Computed values

| compound | symmetry | case | functional | remark | cell volume per atom [Å3/atom] | observed |
|---|---|---|---|---|---|---|
| Hf<sub>2</sub>Mn<sub>2</sub>N | Cmmm | - | DFT-r2SCAN | - | 14.8 | - |
| ordered In<sub>0.5</sub>Ga<sub>0.25</sub>Al<sub>0.25</sub>N | Imm2 | biaxially strained by +2% in the (001) plane | DFT-HSE06 | - | 13.4 | - |
| Mn<sub>8</sub>Ge | I4/mmm | - | PET-OMat-S (machine-learned potential) | - | 11.2 | - |
| Chevrel-phase Mo<sub>3</sub>S<sub>4</sub> | - | - | DFT-r2SCAN | - | 19.3 | volume 18.99 Å³/atom (diffraction) |
| Sr3BN3 | P4/mmm | - | r²SCAN+SOC | - | 17.5 | - |
| TiF<sub>2</sub> | R3m | - | r²SCAN+D3(BJ) | - | 11.4 | TiF2 (Fm-3m): volume 11.42 Å³/atom (diffraction) |
| Pd2VSe3 | P21/m | - | r²SCAN+rVV10 | - | 19.6 | - |
| Cs<sub>2</sub>NaYbI<sub>6</sub> | Fm-3m | - | r²SCAN+rVV10 | - | 43.8 | - |
| Sr<sub>3</sub>PtSb<sub>2</sub> | Pnma | - | r²SCAN+rVV10 | - | 31.4 | - |
| Pd<sub>3</sub>Zn<sub>10</sub> | Cm | - | DFT-r2SCAN | - | 14.2 | - |
| ordered ReSTe<sub>0.75</sub>Se<sub>0.25</sub> | R3m | - | DFT-r2SCAN | - | 21.0 | - |
| AsBr2Y2 | R-3m | - | vdW-DF3-opt2 | - | 27.6 | - |
| CuNbO<sub>3</sub> | P2 | without spin polarization | DFT-r2SCAN | - | 13.6 | CuNbO3 (C2/m): volume 13.54 Å³/atom (diffraction) |
| AlF<sub>3</sub> | Pm-3m | - | r²SCAN+rVV10 | - | 11.6 | AlF3 (R-3c): volume 10.92 Å³/atom (diffraction) |
| Cs<sub>2</sub>MgI<sub>4</sub> | I4/mmm | - | LAK | - | 47.1 | - |
| BaZr<sub>4</sub>(PO<sub>4</sub>)<sub>6</sub> | R-3 | - | DFT-r2SCAN | - | 15.0 | volume 14.77 Å³/atom (diffraction) |
| ZrMn<sub>2</sub>O<sub>6</sub> | P-31m | - | r²SCAN+rVV10 | not the ground state | 10.3 | - |
| Bi2CeRb3S6 | C2/m | - | r²SCAN+rVV10 | - | 28.8 | - |
| HfMoFe | Imma | - | DFT-r2SCAN | - | 16.2 | - |
| SrPtGe<sub>3</sub> | I4mm | pressurized to 5 GPa | vdW-DF-cx | - | 19.8 | - |
| Ba<sub>2</sub>LaNbO<sub>6</sub> | C2/m | - | PET-MAD-S 1.6 (machine-learned potential) | - | 16.2 | volume 15.61 Å³/atom (300 K, diffraction) |
| TaNbCAs | P6<sub>3</sub>mc | - | DFT-r2SCAN | - | 14.3 | - |
| MnF<sub>2</sub>·2H<sub>2</sub>O | C2/m | - | r²SCAN+U+rVV10 | - | 8.8 | - |
| ordered Sn<sub>0.5</sub>Si<sub>2</sub>Ge<sub>0.5</sub>C<sub>2</sub> | Cm | - | DFT-r2SCAN | - | 13.1 | - |